Simulation summary

We ran r2SCAN+U on VB4O7 (Cmcm) (T = 600 K) and found that its median free path ℓ of the phonons that carry heat is 35 nm, its median group velocity vg of the heat carriers is 5.4 km s⁻¹ and its median heat-carrier lifetime is 5.6 ps.
We ran r2SCAN+SOC on GaS2 (P-1) and found that its energy separation of the spin-split valence bands is 0.00 meV, its valence-band spin-splitting coefficient α is 0.00 eV Å, its conduction-band spin splitting Δc is 0.00 meV and its spin-splitting parameter α of the conduction band is 0.00 eV Å.
We ran DFT (r2SCAN) on Ti6RhGa5 (Immm) and found that its number of 3d electrons per titanium atom in filled states is 2.9, its normalized first moment of the occupied Ti 3d projected density of states about EF is -1.71 eV, its number of 4d electrons per rhodium atom in filled states is 8.2, its normalized first moment of the occupied Rh 4d projected density of states about EF is -3.05 eV, its number of 4s electrons per gallium atom in filled states is 1.1 and its normalized first moment of the occupied Ga 4s projected density of states about EF is -7.05 eV.
When Cu2WS4 (I-42m) is measured, the band gap is 2.1 eV (powder, diffuse reflectance). When I-copper tungsten sulfide is calculated with r2SCAN+SOC, the r2SCAN-calculated gap including spin-orbit effects is 1.60 eV.
When TiMn2O6 (P-31m) is calculated with DFT-PBEsol (remark: not the ground state), the directional harmonic mean hole mass ⟨1/mh*⟩⁻¹ is 1.245 mₑ and the highest spin magnetic moment among all atomic sites is 2.446 Bohr magnetons.
We ran DFT (r2SCAN) on KNa3RuO5 (C2/m) and found that its conduction-band density-of-states effective mass is 19 mₑ, its Nc at 300 K is 2.1e+21 per cm³, its spacing of the two lowest conduction bands in the spin channel of the CBM is 0.00 eV, its hole mass is 27 mₑ, its mh* (DOS) is 13 mₑ and its effective density of states in the valence band at 300 K is 1.1e+21 per cm³.
When Co3Ni2Pt2 (C2/m) is calculated with DFT (r2SCAN), the spontaneous magnetization is 1.10 T and the DOS spin polarization at EF is -68 %.
In the lab, SrTiO3 (perovskite, Pm-3m) shows a surface electron affinity of 4.1 eV (single crystal). When the (100) surface of tetragonal SrTiO3 (I4/mcm) (ending in O over SrTiO, from the bulk band edges) is calculated with DFT (r2SCAN), the CBM depth below vacuum is 4.09 eV.
When SrV2O6 (strontium metavanadate) (C2/m) is calculated with DFT (r2SCAN), the average QTAIM atomic volume of Sr is 17.1 Å³, the average QTAIM atomic volume of V is 7.2 Å³ and the average QTAIM atomic volume of O is 17.4 Å³.
We ran r2SCAN+U on cubic manganese hexafluorozirconate and found that its magnetic moment per atom is 0.00 Bohr magnetons per atom.
When CaSn2 (R-3m) is calculated with DFT (r2SCAN), the formation energy from the elements is -0.55 eV per atom.
We ran DFT (r2SCAN) on FePd3Zn2 (P4/mmm) and found that its electric field gradient Vzz at Fe is 3.45 ×10²¹ V/m², its quadrupole asymmetry parameter for iron is 0.00, its electric field gradient Vzz at Zn is -1.78 ×10²¹ V/m², its quadrupole asymmetry parameter for zinc is 0.00, its magnitude of CQ(Zn) is 5.26 MHz and its highest NQR transition frequency for Zn is 1.58 MHz.
When RbCuO2 (Cmcm) is calculated with GW (G0W0@r2SCAN), the theoretical bandgap is 3.29 eV.
When Ca2RhPt3Sb4 (P-4m2) is calculated with DFT (r2SCAN), the CIELAB lightness L* is 72, the color coordinate a* is 4, the colour coordinate b* is 7 and the CIELAB chroma C* is 8.
We ran r2SCAN+rVV10 on Ba3Ge2P4 (P21/c) and found that its volume per atom is 28.3 Å³/atom.
When NiCo2S4 (Fd-3m) is calculated with DFT (r2SCAN), the C11 is 214 GPa, the C12 is 94.6 GPa and the C44 is 58.9 GPa.
When MgPd6Cu5 (Cmmm) is calculated with DFT (r2SCAN), the volume per atom is 13.5 Å³/atom.
When AgPdTe2 (Pmma) is calculated with DFT (r2SCAN), the volume per atom is 23.5 Å³/atom.
We ran r2SCAN+rVV10 on RbMo3Te3 (P63/m) and found that its C11 is 39.9 GPa, its C12 is 16.9 GPa, its C13 is 16.4 GPa, its C33 is 183 GPa and its C44 is 20.7 GPa.
We ran DFT (r2SCAN) on the HfMo2/ZnO (0001) interface and found that its interfacial energy per unit area (γ_int) is -4.00 J/m2.
When ordered K0.5Na1.5AuSb (Pm) is calculated with r2SCAN+rVV10, the theoretical bandgap is 0.58 eV.
When Cu2Au4ZnIn (R-3m) is calculated with DFT (r2SCAN), the nearest-neighbour Au–Zn distance is 2.61 Å, the nearest-neighbour Cu–Au distance is 2.69 Å and the nearest-neighbour Au–In distance is 2.80 Å.
We ran DFT (r2SCAN) on BaAl2P2 (P21/c) and found that its per-axis rms displacement of Ba atoms from equilibrium at 298 K is 0.107 Å, its per-axis rms displacement of Al atoms from equilibrium at 298 K is 0.093 Å and its per-axis rms displacement of P atoms from equilibrium at 298 K is 0.093 Å.
We ran r2SCAN with HSE06 band edges on an oxygen vacancy defect in SrBi6O4(PO4)4 (P-1) (on the 2i (0.32, 0.91, 0.9) site) (remark: further charges may be stable) and found that its ε(+2/0) − Ev is 2.65 eV and its Ec − ε(+2/0) is 2.28 eV.
We ran DFT (r2SCAN) on Nb4VW5 (P4/mmm) and found that its CIELAB lightness L* is 79, its color coordinate a* is 1, its colour coordinate b* is 1 and its CIELAB chroma C* is 1.
When a substitutional cobalt impurity at the ruthenium site in NaYRuH6 (F-43m) is calculated with r2SCAN with HSE06 band edges (remark: further charges may be stable), the ZPL for capture of a valence-band hole (initial charge state 0) is 3.12 eV, the reorganization energy for hole capture by the q = 0 defect is 0.65 eV, the ⟨ħω⟩ (h⁺ capture, initial q = 0) is 135 meV, the crossing-point barrier for nonradiative multiphonon hole capture by the center in charge state 0 is 2.38 eV and the emission peak energy for radiative hole capture in charge state 0 is 2.48 eV.
We ran DFT (r2SCAN) on KTh2(PO4)3 (potassium thorium phosphate) (C2/c) and found that its C11 is 167 GPa, its C12 is 54.0 GPa, its C13 is 48.8 GPa, its C22 is 207 GPa, its C23 is 64.6 GPa and its C33 is 142 GPa.
We ran DFT (r2SCAN) on ordered In0.25Ga0.625Al0.125 (P-1) and found that its shear elastic modulus is 18.7 GPa, its modulus of elasticity is 50.1 GPa, its Poisson's ratio is 0.34, its D_calc is 6.12 g/cc, its bulk modulus is 49.0 GPa and its universal anisotropy index A^U is 2.3.
When As on Te's site in α-GeTe (R3m) is calculated with DD-RSH-CAM, the ε(0/-1) − Ev is 0.00 eV and the Ec − ε(0/-1) is 0.56 eV.
We ran HISS on ordered Mg0.8Zn0.2S0.4Se0.6 (Imm2) ((001) plane strained biaxially by +1.5%, remaining dimensions unchanged) and found that its theoretical direct gap Eg,dir is 3.948 eV.
We ran DFT (r2SCAN) on CuScSeS (C2/m) (T = 300 K) and found that its lattice thermal conductivity κL in the a direction is 2.9 W m⁻¹ K⁻¹, its lattice thermal conductivity along the b axis is 4.4 W m⁻¹ K⁻¹ and its LTC along the c-axis is 2.6 W m⁻¹ K⁻¹.
We ran rSCAN on Mg3BN3 (P4/mmm) (started as P4/mmm) (remark: doubtful) and found that its directional harmonic mean hole mass ⟨1/mh*⟩⁻¹ is 1.036 mₑ.